crystal & space group & system & functional & remark & result & lab value \\
\hline
orthorhombic TaZn$_{2}$N$_{3}$ & Cmc2$_{1}$, orthorhombic & - & GW (G0W0@r2SCAN) & - & calculated min. direct gap 3.72 eV; Z factor at the valence band edge 0.77; quasiparticle residue at the bottom of the conduction band 0.80; calculated band gap with SOC 3.60 eV; calculated lowest direct energy gap with spin–orbit effects 3.69 eV & TaZn2N3 (alloy, P63mc): band gap 2.4 eV (film, UV-Vis absorption) \\
orthorhombic Pd$_{5}$NaAs$_{2}$ & Immm, orthorhombic & - & r2SCAN meta-GGA & - & interband ε$_{2}$ at 3 eV 10; interband ε$_{2}$ at 5 eV 4.1 & - \\
orthorhombic GaPtYSr & Amm2, orthorhombic & - & DFT (PBEsol) & - & formation energy from the elements -0.7 eV per atom & - \\
tetragonal CrKSb & P4/nmm, tetragonal & - & r2SCAN+rVV10 & - & D$_{calc}$ 3.99 g/cm³; energy above the convex hull of competing phases 68 meV/atom; cohesive energy per atom 2.80 eV per atom; electronic DOS g(E$_{F}$) 0.44 per eV per atom & - \\
triclinic C$_{28}$H$_{22}$CuN$_{4}$O$_{6}$ & P-1, triclinic & - & r2SCAN+rVV10 shifted to the HSE06 gap & - & refractive index at 589 nm in a direction 40° from the a axis 1.65; principal refractive index at 589 nm (21° from b) 1.90; RI at 589 nm (22° from the c axis) 2.29 & - \\
monoclinic OsTlNa$_{2}$Br$_{8}$ & P2/m, monoclinic & - & r2SCAN+rVV10 & - & m$_{h}$* (DOS) 4.8 m_0; VB effective density of states at 300 K 2.6e+20 per cm³; splitting between the top valence band and the next same-spin band 0.26 eV & - \\
amorphous Nb39Ti36Ba25 oxide & - & - & r2SCAN+rVV10 & a learned potential made the glass & material density 4.630 g/cm³; Young's modulus (Y) 67.172 GPa; average cation CN 6.229; average bond distance 2.239 Å; energy of formation -3.174 eV per atom & - \\
rhombohedral ZnMg$_{3}$Se$_{2}$Te$_{2}$ & R3m, rhombohedral & - & HSE06 hybrid DFT & - & cell volume per atom 29 Å^3/atom & - \\
orthorhombic PbCsPS$_{4}$ & Pnma, orthorhombic & - & HSE06 hybrid DFT & - & high-frequency dielectric constant 4.79; real part of the refractive index 2.19; birefringence Δn 0.298; electronic zero-frequency reflectivity R(0) 0.139; optical polarizability 25.7 Å³ per formula unit & - \\
zinc-blende GaN & F-43m & Ga on N's site, in the growth that favours it most & r2SCAN with HSE06 band edges & further charges may be stable & ΔE$_{f}$(q = +3) with the Fermi energy at the VBM 2.00 eV; ΔE$_{f}$(q = +2) with the Fermi energy at the VBM 3.00 eV; ΔE$_{f}$(q = +1) with the Fermi energy at the VBM 4.33 eV; ΔE$_{f}$(q = 0) with the Fermi energy at the VBM 6.44 eV; ΔE$_{f}$(q = -1) with the Fermi energy at the VBM 9.16 eV; ΔE$_{f}$(q = -2) with the Fermi energy at the VBM 12.85 eV & - \\
monoclinic Tl$_{2}$AgC$_{2}$O$_{6}$ & C2/m, monoclinic & - & HSE06 hybrid DFT & - & calculated min. direct gap 1.77 eV; calculated band gap with SOC 1.74 eV & - \\
trigonal ZrNaRbCl$_{6}$ & P-31c, trigonal & - & HSE06 hybrid DFT & - & calculated band gap 5.2 eV & - \\
monoclinic ZnC$_{4}$N$_{2}$F$_{18}$As$_{2}$ & P2$_{1}$/c, monoclinic & - & r2SCAN+rVV10 & - & C46 1.9 GPa & - \\
Ir2MoSi & P4/mmm & - & r2SCAN meta-GGA & - & nearest-neighbour Ir–Si distance 2.48 Å; d$_{NN}$(Mo–Mo) 2.81 Å & - \\
orthorhombic Ga$_{2}$Pt$_{5}$Ba & Immm, orthorhombic & - & r2SCAN meta-GGA & - & absolute value of eQV_zz/h at the gallium nucleus 24.1 MHz; highest ν$_{NQR}$(Ga) 13.9 MHz & - \\
tetragonal ZnNiTi$_{2}$ & P4mm, tetragonal & - & r2SCAN meta-GGA & - & C11 202 GPa; C12 109 GPa; C13 125 GPa; C33 155 GPa; C44 85.5 GPa; C66 77.9 GPa & - \\